DFT results

TaVC2 (P-3m1) was studied in PBEsol, where its resistivity times mean free path, ρλ (mean over directions) equals 10.01 10⁻¹⁶ Ω m², its resistivity times mean free path, ρλ (in the basal plane) equals 11.95 10⁻¹⁶ Ω m², its resistivity times mean free path, ρλ (along c) equals 7.552 10⁻¹⁶ Ω m², its Poisson's ratio (Hill average) equals 0.249, its longitudinal speed of sound in a polycrystal equals 7.287 km/s and its transverse speed of sound in a polycrystal equals 4.211 km/s. BeZnSeTe (P3m1, no. 156) (-0.75% biaxial strain parallel to (0001)) was studied in PBEsol, where its volume equals 22 Å³/atom. L12 scandium trialuminide (+1.6% biaxial strain parallel to (111)) was studied in PBEsol, where its resistivity at 300 K equals 7 μΩ cm. HfTa10O25 (P-4m2, no. 115) was studied in r²SCAN, where its volume equals 14 Å³/atom. Within PBE+D4, zinc-blende boron phosphide (P = 6 GPa) is found to have a calculated smallest direct gap of 3.523 eV. Measurements on BP (F-43m) find a smallest direct gap of 4.25 eV (film, photo- and electroreflectance). Within PET-MAD-S 1.6 (machine-learned potential), Mg3GaAs (Pm-3m) is found to have a longitudinal speed of sound in a polycrystal of 4.452 km/s, a transverse speed of sound in a polycrystal of 2.276 km/s and an elastic Debye temperature of 260.2 K. In7GaZrSe7 (P3m1) was studied in r²SCAN (remark: doubtful: it includes the strain energy of another functional's geometry), where its formation energy equals -0.5 eV/atom. InGaS3 (Cmc21) was studied in HSE06+D3, where its calculated least direct gap equals 2.99 eV, its density equals 4.34 g/cm³ and its energy above competing phases equals -10 meV/atom. Experiment gives InGaS3 (P61) a band gap of 2.73 eV (imaging spectroscopic ellipsometry). Sc2Ni3Be (P6_3/mmc, no. 194) was studied in r²SCAN, where its density equals 5.81 g/cm³, its energy above competing phases equals -15 meV/atom, its cohesive energy equals 4.78 eV/atom and its states at Fermi level equals 0.59 per eV per atom. Within vdW-DF3-opt2, Pb2Cd(BO3)2 (P-3) is found to have a barrier to sliding of 3.49 meV/Å² and a barrier to sliding, at the harder gap if there are two of 3.49 meV/Å². Within PBEsol, HfTiN (Cmmm, no. 65) is found to have a resistivity at 300 K of a square wire 8 nm wide of 20.7 μΩ cm. ThPtSi (P-6m2, no. 187) was studied in r²SCAN, where its density equals 11.84 g/cm³, its energy above competing phases equals 19 meV/atom, its cohesive energy equals 6.67 eV/atom and its states at Fermi level equals 0.60 per eV per atom. Within MACE-MPA-0 (machine-learned potential), HfTaCN (P4/mmm, no. 123) is found to have a volume of 11 Å³/atom. Cs2La2CoS5 (R3m) was studied in r²SCAN+rVV10, where its density equals 4.34 g/cm³, its energy above competing phases equals 80 meV/atom and its cohesive energy equals 4.81 eV/atom. fcc Ir (Fm-3m) (+1.5% biaxial strain in the (001) plane) was studied in PBEsol, where its density equals 22.31 g/cm³, its mean distance to the nearest neighbour equals 2.713 Å, its shortest distance from Ir to its first shell of neighbours equals 2.713 Å, its longest distance from Ir to its first shell of neighbours equals 2.749 Å and its strain normal to the (001) plane equals -1.147 %. Measurements on unstrained Ir (native iridium, Fm-3m) find a density of 22.65 g/cm³. ordered In0.5Al0.5P (P-4m2, no. 115) (-1.2% uniaxial strain parallel to [100]) was studied in PBEsol, where its volume equals 23 Å³/atom.